Calculated properties

We ran hybrid DFT (HSE06) on antifluorite Na2Se (Fm-3m) and found that its calculated minimum direct band gap is 2.98 eV, its ρ_calc is 2.65 g/cc and its energy relative to competing phases is -243 meV atom⁻¹. Experiment gives it a density of 2.625 g/cm³ (283 K).
When johachidolite CaAlB₃O₇ is calculated with DFT (r2SCAN), the calculated minimum direct band gap is 5.93 eV.
We ran hybrid DFT (HSE06) on RbAlH2 (Cmcm) and found that its calculated minimum direct band gap is 1.64 eV, its ρ_calc is 2.20 g/cc and its energy relative to competing phases is -8 meV atom⁻¹.
We ran hybrid DFT (HSE06) on LiAuS (Fddd) and found that its calculated minimum direct band gap is 2.09 eV and its bandgap calculated with spin–orbit coupling (SOC) is 1.76 eV.
We ran DFT-PBE on NaBH₄ (Cc) and found that its calculated minimum direct band gap is 6.20 eV.
We ran hybrid DFT (HSE06) on GeO₂ (P4₁2₁2) and found that its calculated minimum direct band gap is 5.43 eV. Experimentally, GeO2 (rutile, P42/mnm) has a band gap of 4.68 eV (10 K, optical absorption).
When LiCuMnS₂ (Fdd2) is calculated with hybrid DFT (HSE06), the calculated minimum direct band gap is 2.97 eV and the ρ_calc is 3.46 g/cc.
When BaHfSe₃ (Pnma) is calculated with hybrid DFT (HSE06), the calculated minimum direct band gap is 1.07 eV.
When AcGaO₃ (Cmcm) is calculated with hybrid DFT (HSE06), the calculated minimum direct band gap is 4.16 eV, the ρ_calc is 7.14 g/cc and the energy relative to competing phases is 62 meV atom⁻¹.
When CrSbF8 (C2/c) is calculated with r2SCAN+U, the calculated minimum direct band gap is 3.57 eV.
When PdBr₂ (C2/m) is calculated with hybrid DFT (HSE06), the calculated minimum direct band gap is 2.25 eV.
When SrSeCl (C2/m) is calculated with vdW-DF-cx, the calculated minimum direct band gap is 0.37 eV.
We ran hybrid DFT (HSE06) on MnVS₂ (R3̄m) and found that its calculated minimum direct band gap is 1.78 eV.
When YBS₃ (P2₁) is calculated with r2SCANh, the calculated minimum direct band gap is 2.85 eV, the ρ_calc is 3.42 g/cc and the energy relative to competing phases is 63 meV atom⁻¹.
We ran DFT (r2SCAN) on Zn4TlAs3 (Amm2) and found that its calculated minimum direct band gap is 0.23 eV.
When ScGaO₂(OH)₂ (Pm) is calculated with hybrid DFT (HSE06), the calculated minimum direct band gap is 5.69 eV.
We ran hybrid DFT (HSE06) on LiBiO2 (Ibam) and found that its calculated minimum direct band gap is 3.20 eV.
When TlBiO₂(NO₃)₂ (P222₁) is calculated with hybrid DFT (HSE06), the calculated minimum direct band gap is 2.60 eV.
When SiHCl (Pnma) is calculated with r2SCAN+rVV10, the calculated minimum direct band gap is 2.54 eV.
When Li3PS4 (I-43m) is calculated with hybrid DFT (HSE06), the calculated minimum direct band gap is 2.98 eV.
When RbCoS₂ (C2/c) is calculated with r2SCAN+rVV10, the calculated minimum direct band gap is 0.37 eV.
We ran hybrid DFT (HSE06) on LiZnB3C3 (C2/m) and found that its calculated minimum direct band gap is 0.30 eV.
We ran hybrid DFT (HSE06) on BPN2 (Pmn21) and found that its calculated minimum direct band gap is 3.31 eV, its ρ_calc is 3.17 g/cc and its energy relative to competing phases is 213 meV atom⁻¹.
When hexagonal SrAl₂O₄ (P6₃22) is calculated with r2SCAN+U, the calculated minimum direct band gap is 4.32 eV. In the lab, SrAl2O4 (P21) shows a band gap of 6.5 eV.
When ReTeS (F4̄3m) is calculated with hybrid DFT (HSE06), the calculated minimum direct band gap is 1.17 eV.
When K₂Te₃ (Immm) is calculated with hybrid DFT (HSE06), the calculated minimum direct band gap is 1.31 eV.
We ran hybrid DFT (HSE06) on LaLuO₃ (R3c) and found that its calculated minimum direct band gap is 5.85 eV. In experiments on LaLuO3 (Pnma), the optical gap is 5.6 eV (at an unstated temperature, on a single crystal).
When PtIBr (Cm) is calculated with hybrid DFT (HSE06), the calculated minimum direct band gap is 2.06 eV.
When InOBr (Pmmn) is calculated with hybrid DFT (HSE06), the calculated minimum direct band gap is 3.36 eV.
We ran r2SCAN+D4 on (CH₄N₂)(C₂N₂S₄) (P1) and found that its calculated minimum direct band gap is 2.60 eV.
We ran hybrid DFT (HSE06) on Cs₂AgSbCl₆ (P4/mmm) and found that its calculated minimum direct band gap is 0.79 eV.
We ran hybrid DFT (HSE06) on YCd4O(BO3)3 (Cm) and found that its calculated minimum direct band gap is 3.90 eV.